Crystal & Symmetry & System & measured & Method & Remark & Result \\
\hline
Ta2Te3 & C2/m & no spin & - & r2SCAN+rVV10 & - & formation energy from the elements -0.42 eV/atom \\
3R-WS2 & R3m & sheet, 5 layers & - & rev-vdW-DF2 & - & cleaving energy 0.43 J/m² \\
Ta2Nb2C3Si & R3m & -1.5% uniaxial strain parallel to [0001] & - & r²SCAN & - & calculated VBM–CBM gap 0.00 eV \\
Na2Sr2Hg & P4/mmm & - & - & r²SCAN & - & formation energy from the elements -0.23 eV/atom \\
TiHfCAs & P4/mmm & - & - & GGA-PBEsol & - & atomic volume 15.0 Å3/atom \\
monoclinic nickel diphosphide & - & - & density 4.62 g/cm³ & r²SCAN & - & D_calc 4.55 g/cc; decomposition energy ΔEd (compound minus competing phases) 20 meV/atom; atomisation energy per atom 4.22 eV/atom \\
NaPt3Al & P6/mmm & - & - & r²SCAN & doubtful & average DOS within approximately ±0.2 eV of the Fermi level 0.301 states/eV per atom \\
K6HgTe4 & P63mc & - & - & r2SCAN+rVV10 & without LO-TO splitting & ω_max(Γ) 154 1/cm \\
Magnéli phase V5O9 & P-1 & - & - & r2SCAN+U & - & highest magnetic moment on any atom 1.41 Bohr magnetons; magnetic polarization J 0.57 T; energy advantage of parallel spin alignment over the best alternative arrangement 7 meV per magnetic atom \\
Zr3Al & Pm-3m & - & - & r²SCAN & - & r2SCAN resistivity of a square wire of width 8 nm at 300 K 54.6 μΩ-cm \\
Cs4Ge2ICl7 & Cm & - & - & r2SCAN+rVV10 & - & D_calc 3.45 g/cc; atomisation energy per atom 3.25 eV/atom \\
Nb2In7C & R-3m & - & - & GGA-PBEsol & - & D_calc 7.72 g/cc; DOS(EF) 0.35 per eV per atom \\
ThZrSe6 & Pm & - & - & a calculation of effective masses (r2SCAN on HSE06+D3's structure, without spin-orbit coupling) & - & energy separation between the VBM and the opposite-spin valence band edge 0.00 eV \\
Ba2SrWO6 & P21/c & - & - & r²SCAN & - & D_calc 6.73 g/cc; decomposition energy ΔEd (compound minus competing phases) -37 meV/atom; atomisation energy per atom 6.08 eV/atom \\
CaSnN2 & R-3m & - & band gap 2.3 eV (UV-vis diffuse reflectance) & DD-RSH-CAM with spin-orbit coupling & - & calculated VBM–CBM gap 2.88 eV \\
LuHBr2 & P63/mmc & - & - & GGA-PBE & - & atomic volume 24.6 Å3/atom \\
Rh2GeSb & P21/c & - & - & r²SCAN & - & D_calc 9.86 g/cc; decomposition energy ΔEd (compound minus competing phases) -29 meV/atom; atomisation energy per atom 4.90 eV/atom; DOS(EF) 0.20 per eV per atom \\
KNaV2O6 & C2/c & - & - & r2SCAN+U & - & formation energy from the elements -2.38 eV/atom \\
ScVCrB6 & Pmma & - & - & GGA-PBE & - & highest magnetic moment on any atom 0.91 Bohr magnetons; magnetic polarization J 0.00 T; absolute spin polarisation at the Fermi level 0.0 %; energy advantage of parallel spin alignment over the best alternative arrangement -13 meV per magnetic atom \\
LiCaBi & F-43m & - & - & r2SCANh & - & net magnetic moment μ 0.00 Bohr magnetons per atom \\
NaPtH & P4/mmm & - & - & r²SCAN & - & D_calc 9.51 g/cc; decomposition energy ΔEd (compound minus competing phases) 233 meV/atom; atomisation energy per atom 3.22 eV/atom; DOS(EF) 0.21 per eV per atom \\
NaAg2SbCl6 & R-3 & - & - & r2SCAN+rVV10 & - & atomic volume 25.1 Å3/atom \\
TaRuAs & F-43m & - & - & GGA-PBEsol & - & net magnetic moment μ 0.00 Bohr magnetons per atom \\
ZnCd3O4 & Pm-3m & - & ZnCd3O4 (alloy, Fm-3m): optical gap 2.8 eV & GGA-PBE & - & calculated VBM–CBM gap 0.00 eV \\
Na2TiTeO6 & R3 & - & - & the RPA on the volume (on PBEsol's orbitals) & - & RPA equilibrium volume 12.42 Å3/atom \\
NbCu2Ir & P4/mmm & - & - & GGA-PBEsol & - & lowest zone-center optical phonon frequency (negative if imaginary) 126.2 1/cm; ab-plane electron-phonon resistivity at 300 K 26.23 μΩ-cm; phonon-limited electrical resistivity ρc at 300 K 60.11 μΩ-cm; λep 0.815; electronic mean free path ℓ at 300 K 2.469 nm \\
GeO2, doped with 10^15 cm⁻³ Al, grown at 1150 °C with anion share 1 and 10^0 bar of hydrogen, annealed at 1025 °C & - & - & - & r2SCAN & hydrogen from H2 or its compound with the anion, whichever gives it the lower chemical potential & log10 dopant solubility [cm^-3] 20.67 \\
sodium iodide & Fm-3m & temperature: 300 & thermal conductivity 1.8 W/(m K) (300 K) & Boltzmann equation in r2SCAN+rVV10 & - & r²SCAN+rVV10 κl,avg at T = 300 K 2.15 W m⁻¹ K⁻¹ \\
W2NiB2 & Immm & - & - & GGA-PBEsol & - & average DOS within approximately ±0.2 eV of the Fermi level 0.306 states/eV per atom; direction-averaged Drude plasma frequency 3.476 eV; directionally averaged resistivity–mean free path product 16.92 10⁻¹⁶ Ω m² \\
alpha-titanium & P63/mmc & -1.6% (0001) biaxial strain & unstrained Ti (α, hcp, P63/mmc): resistivity 42 μΩ cm (293 K) & r²SCAN & - & intrinsic resistivity at 300 K 42.7 μΩ-cm \\
In2PAs & P3m1 & - & - & GFN1-xTB (tight binding) & - & elastic stiffness c44 14.91 GPa; polycrystalline Poisson's ratio ν (Hill average) 0.359; calculated Vickers hardness (empirical relation) 2.840 GPa; longitudinal acoustic velocity (polycrystalline average) 4.093 km s⁻¹; transverse elastic wave velocity in the polycrystal 1.918 km s⁻¹; Debye temperature from elastic wave velocities 213.6 K \\
InMgBi & P4/nmm & - & - & GGA-PBE & doubtful: it includes the strain energy of another functional's geometry & formation energy from the elements -0.10 eV/atom \\